Computed values

According to LDA, ZnCd2STe2 (I-4m2) has a mean atomic volume of 27.5 Å³/atom. At the r²SCAN+U level, GaCrB$_{2}$O$_{6}$ (No. 148) shows a mean atomic volume of 8.6 Å³/atom. According to PBE+U, NaCdVO4 (Cmcm) has a mean atomic volume of 14.1 Å³/atom. Experimentally, it has a volume of 13.19 Å³/atom (diffraction). According to r2SCAN, chalcopyrite GaLiTe$_{2}$ has a mean atomic volume of 30.0 Å³/atom. According to r2SCAN, InCd$_{2}$Ca$_{3}$ (No. 65) has a mean atomic volume of 27.9 Å³/atom. At the r²SCAN+rVV10 level, SmSI (No. 166) shows a mean atomic volume of 32.6 Å³/atom. When it is measured, the volume is 32.42 Å³/atom (diffraction). According to r2SCAN, PtPd$_{2}$MnO$_{6}$ (No. 65) (+0.75% biaxial strain in the (001) plane) has a mean atomic volume of 11.3 Å³/atom. According to r2SCAN, NbRbO$_{3}$ (No. 160) has a mean atomic volume of 13.7 Å³/atom. Experimentally, NbRbO3 (P-1) has a volume of 17.24 Å³/atom (diffraction). According to r2SCAN, Na3In3GeO8 (R-3m) has a mean atomic volume of 12.6 Å³/atom. At the PBEsol level, Ga$_{2}$CuNi$_{3}$Ti$_{2}$ (No. 156) shows a mean atomic volume of 13.1 Å³/atom. At the r²SCAN+rVV10 level, CrCs$_{3}$S$_{4}$ (No. 8) shows a mean atomic volume of 32.2 Å³/atom. At the PBEsol level, IrPt2AgAl4 (Pmmm) shows a mean atomic volume of 14.4 Å³/atom. According to r2SCAN, USbSe$_{4}$ (No. 12) has a mean atomic volume of 31.0 Å³/atom. At the LDA level, Ru3Mo3Al2 (R32) shows a mean atomic volume of 14.0 Å³/atom. At the r2SCAN level, CaNi2Si (Pmmn) shows a mean atomic volume of 16.8 Å³/atom. Experiment gives CaNi2Si (P63/mmc) a volume of 17.16 Å³/atom (diffraction). According to PBEsol, RhMo$_{4}$V$_{5}$ (No. 123) has a mean atomic volume of 13.9 Å³/atom.